DFT results

Task: estimate the r2SCAN+rVV10 result for Ge2 La6 S1 Te3 in C2/m, no. 12.
Answer: unsigned quadrupole coupling constant (QCC) of S 1.44 MHz and position of the highest-frequency peak in the sulfur NQR spectrum 0.726 MHz

Q: What does HSE06 give for Mn1 Pb3 Ru4 in I4/mmm, no. 139?
A: The magnetization M is 0.00 μB/atom.

Q: What does PBE0 give for the Lu–Lu complex (Lu_{Hf}–Lu_{Hf}) in baddeleyite-type hafnium oxide?
A: The E_b (isolated defects minus complex) for Lu_{Hf}^{1-} + Lu_{Hf}^{1-} -> (Lu_{Hf}-Lu_{Hf})^{2-} is -0.20 eV.

Task: estimate the DD-RSH-CAM with spin-orbit coupling result for scandium selenite (Sc2(SeO3)3) in P63/m, no. 176.
Answer: computed band gap 7.98 eV

Task: estimate the r2SCAN+rVV10 result for a (101)-oriented surface of chalcopyrite lithium aluminum telluride.
Answer: E_surf 0.50 J/m²

Task: estimate the HISS result for a (11-20)-oriented surface of Cu1 P1 Y1 in P-6m2, no. 187 (5.8 Å film).
Answer: computed band gap 0.00 eV

Q: What does strained cells' levels (r2SCAN, without spin-orbit coupling) give for stannite Cu2HgSiTe4 (temperature: 300, bands: hse06, carriers: holes, doping: 19)?
A: The deformation potential constant for holes is 2.5 eV.

Q: What does AM05 give for As1 La2 Se1 in P4/mmm, no. 123 (remark: without LO-TO splitting)?
A: The highest optical phonon frequency at Γ is 186 cm⁻¹.

Q: What does r2SCAN give for ordered Zr0.5Ti1.5Sb in Pmc21, no. 26?
A: The computed band gap with SOC is 0.00 eV.

Q: What does r2SCAN+rVV10 give for Ag1 Bi1 O2 in P21/m, no. 11 (at 300 K)?
A: The κ_L along a in a single 100 nm grain is 0.87 W/(m K), the lattice thermal conductivity along the b axis within a single 100 nm grain is 4.5 W/(m K) and the κ_L ∥ c (within one 100 nm grain) is 2.9 W/(m K).

Q: What does r2SCAN shifted to the HSE06 gap give for B15 Na1 in I212121, no. 24?
A: The refractive index n_a at 589 nm is 3.19, the refractive index n along [010] at λ = 589 nm is 3.07 and the refractive index n_c at 589 nm is 2.89.

Task: estimate the r2SCAN result for SrCaCr2O8 in I-4m2 (at 300 K).
Answer: cubic force at classical thermal amplitudes (% of harmonic) 14

Q: What does HSE06 give for Cl8 Sn3 Sr1 in Pm-3m, no. 221?
A: The computed lowest direct bandgap is 3.94 eV, the computed band gap with SOC is 3.42 eV and the computed SOC-corrected minimum direct gap is 3.90 eV.

Task: estimate the PBEsol result for anatase TiO2 in I41/amd (+0.8% biaxial strain in the (001) plane).
Answer: frequency of the lowest Γ-point optical mode (negative values denote imaginary frequencies) 125.6 cm⁻¹, directionally averaged lattice thermal conductivity κ_L at 300 K 8.457 W/(m K), lattice thermal conductivity κ_⊥ (normal to c) at 300 K 10.09 W/(m K), lattice thermal conductivity κ_L along c at 300 K 5.200 W/(m K) and mean κ_lat of the monoisotopic crystal at T = 300 K 8.479 W/(m K)
As measured, TiO2 (I41/amd) has a thermal conductivity of 13.9 W/(m K) (film, 345 nm, in the basal plane, 295 K, beam-offset time-domain thermoreflectance) and a thermal conductivity of 4.3 W/(m K) (film, 345 nm, along c, 295 K, time-domain thermoreflectance). As measured, TiO2 (anatase, I41/amd) has a thermal conductivity of 5.7 W/(m K) (300 nm polycrystalline sputtered film, through-thickness, electrical conductivity below 3 S/m, pulsed light heating thermoreflectance).

Task: estimate the r2SCAN result for Li2YAtO6 in R-3.
Answer: minimum Li–O interatomic distance 1.96 angstrom, minimum At–O interatomic distance 1.99 angstrom and minimum Y–O interatomic distance 2.27 angstrom

Q: What does r2SCAN give for F7 Rb2 Te1 in C2/c, no. 15?
A: The computed band gap is 0.68 eV.

Q: What does HSE06+SOC give for positive charge carriers (holes) in ordered Cd0.8Zn0.2Te in R3m, no. 160?
A: The Seebeck coefficient at 300 K and a carrier concentration of 1e+18 cm⁻³ is 418 uV/K, the Seebeck coefficient at 300 K and a carrier concentration of 1e+19 cm⁻³ is 236 uV/K, the Seebeck coefficient at 300 K and a carrier concentration of 1e+20 cm⁻³ is 98 uV/K and the Seebeck coefficient at 300 K and a carrier concentration of 1e+21 cm⁻³ is 30 uV/K.

Task: estimate the r2SCAN result for Sc3Hf2Zr in P21/m.
Answer: Sc 3d partial density of states at the Fermi level per eV per Sc atom 1.11, Hf 5d partial density of states at the Fermi level per eV per Hf atom 1.25 and Zr 4d partial density of states at the Fermi level per eV per Zr atom 1.14

Task: estimate the r2SCAN result for ordered In0.25Ga0.75N in R3m, no. 160 (+3% shear strain between [0001] and [1-100]).
Answer: ⟨d_NN⟩ 1.962 angstrom, distance from indium to the closest atom in its first coordination shell 2.082 angstrom and distance from In to its farthest first-shell neighbor 2.174 angstrom

Task: estimate the r2SCAN result for Os2 Pr1 in P63/mmc, no. 194.
Answer: ρλ along the worst axis 12.0 ×10⁻¹⁶ Ω m²

Task: estimate the r2SCAN result for baddeleyite-type tantalum oxynitride.
Answer: effective mass of electrons 0.98 m_e

Task: estimate the r2SCAN result for B1 Ni3 Y1 Zn1 in P6/mmm, no. 191.
Answer: modulus of elasticity in shear 72.8 GPa, E-modulus 189 GPa, lateral contraction ratio ν 0.30, theoretical density 7.43 g cm⁻³, inverse volume compressibility 153 GPa and universal anisotropy index A^U 0.15

Task: estimate the r2SCAN result for a (31-2)-oriented surface of Mg1 N5 Zr4 in C2/m, no. 12.
Answer: E_surf 1.50 J/m²

Task: estimate the r2SCAN with HSE06 band edges result for a Se atom occupying a Cl lattice site (Se_{Cl}) in neodymium oxychloride (NdOCl) in P4/nmm, no. 129 (remark: 4f levels left out).
Answer: E(1-/0) - E_VBM 2.01 eV and E_CBM - E(1-/0) 4.06 eV